First-principles data

crystal; space group; case; experimental value; method; result
rock-salt KCl; -; -; band gap 8.4 eV (direct); GLLB-SC; theoretical band gap 9.94 eV
gamma-MgAgSb; -; at 6 gigapascals; MgAgSb (I-4c2): Young's modulus 55 GPa (polycrystal, nanostructure, indentation); PET-OMAD-S (machine-learned potential); "shear modulus (Hill average) 20.79 GPa; Young's modulus (Hill average) 57.92 GPa; elastic constant C11 103.0 GPa; elastic constant C12 83.69 GPa; elastic constant C44 34.48 GPa; Poisson's ratio (Hill average) 0.393"
kotulskite (PdTe); P6_3/mmc; at 2 gigapascals; -; GGA-PBEsol; "density of states within about 0.2 eV of the Fermi level 0.464 states/eV per atom; mean Fermi velocity 6.054 10⁵ m/s; Drude plasma energy (along c) 6.872 eV; resistivity times mean free path, ρλ (mean over directions) 9.333 10⁻¹⁶ Ω m²; resistivity times mean free path, ρλ (in the basal plane) 11.51 10⁻¹⁶ Ω m²; resistivity times mean free path, ρλ (along c) 6.771 10⁻¹⁶ Ω m²"
HfO2; P42/nmc; -; HfO2 (phase not stated): electronic permittivity 4 (refractive index squared), refractive index 1.95 (infrared); GGA-PBE; "mean electronic relative permittivity 5.024; long-wavelength refractive index (mean over directions) 2.241; birefringence (extraordinary less ordinary index) -0.119"